First-principles data

- AuSnSb in Pmn21: PBEsol cell volume per atom 25.3 Å³/atom
- Ba5Sr2In5 in R-3m: r²SCAN cell volume per atom 40.8 Å³/atom
- YPa3V4WSi3O28 in P1: r2SCAN+U cell volume per atom 18.6 Å³/atom
- HfTiFe2Co2Al2 in P-4m2: r²SCAN cell volume per atom 12.6 Å³/atom
- CaZn10In in Pmmm: r²SCAN cell volume per atom 17.0 Å³/atom
- CaEuTe2 in R-3m: r2SCAN+rVV10 cell volume per atom 33.3 Å³/atom
- 1T-tantalum(IV) sulfide: optB86b-vdW cell volume per atom 19.2 Å³/atom [experiment: TaS2 (Fmm2): volume = 35.06 Å³/atom (diffraction)]
- NiIn3 in P42/mnm: r²SCAN cell volume per atom 21.1 Å³/atom
- NaHf4N5 in I4/m: r²SCAN cell volume per atom 11.6 Å³/atom
- Cs2RbWCl6 in Fm-3m: r²SCAN cell volume per atom 32.8 Å³/atom
- MgCoBO4 in Pnma: r2SCAN+U cell volume per atom 8.6 Å³/atom
- CsSbP2S7 in C2: r2SCAN+rVV10 cell volume per atom 26.6 Å³/atom
- dolomite CaMg(CO3)2 in R-3: r²SCAN cell volume per atom 10.6 Å³/atom [experiment: volume = 10.71 Å³/atom (diffraction)]
- V6SiC4 in P63/mmc: r²SCAN cell volume per atom 10.3 Å³/atom
- BiPt4Te8 in R-3m: r2SCAN+rVV10 cell volume per atom 30.0 Å³/atom
- Fe5Pt6Pd in Cmmm: PBEsol cell volume per atom 13.7 Å³/atom
- ordered Cd0.8Zn0.2Te in I-4m2: r2SCAN+rVV10 cell volume per atom 33.3 Å³/atom
- copper(II) hexafluorotitanate in P-1: r2SCAN+rVV10 cell volume per atom 12.0 Å³/atom
- MnTiGeO6 in P42nm: r2SCAN+U cell volume per atom 9.7 Å³/atom
- CaSc2HfS6 in R3: r²SCAN cell volume per atom 22.3 Å³/atom
- LaCeH2S2 in P-6m2: r²SCAN cell volume per atom 17.8 Å³/atom
- CdGaSbS in R3m, (11-20)-plane biaxial strain: +3%: r²SCAN cell volume per atom 28.3 Å³/atom
- hcp ruthenium metal in P63/mmc, ε_[0001] = -1.5%, uniaxial: GFN1-xTB (tight binding) cell volume per atom 13.9 Å³/atom [experiment: unstrained Ru (P63/mmc): volume = 13.57 Å³/atom (diffraction)]
- Zr3BS2 in C2/m: r²SCAN cell volume per atom 17.1 Å³/atom
- In3GaSeS3 in Pm: PET-OMat-S (machine-learned potential) cell volume per atom 27.3 Å³/atom
- CdTa27WSi8N40 in R3m: r²SCAN cell volume per atom 11.0 Å³/atom
- theta-aluminum oxide, ε_[010] = -0.5%, uniaxial: MS-B86bl cell volume per atom 9.6 Å³/atom [experiment: unstrained Al2O3 (C2/m): volume = 9.37 Å³/atom (diffraction)]
- CrRh3O6 in Pc: r²SCAN cell volume per atom 10.4 Å³/atom
- Zn6S3Se2Te in R3m: MACE-MPA-0 (machine-learned potential) cell volume per atom 22.8 Å³/atom
- InBiO2 in P63/mmc, (11-20)-plane biaxial strain: -3.6%: HSE06 cell volume per atom 16.0 Å³/atom
- calcite-type vanadium borate: BLYP cell volume per atom 9.4 Å³/atom [experiment: volume = 8.64 Å³/atom (diffraction)]
- PbSnTe2 in R3m: r²SCAN cell volume per atom 35.4 Å³/atom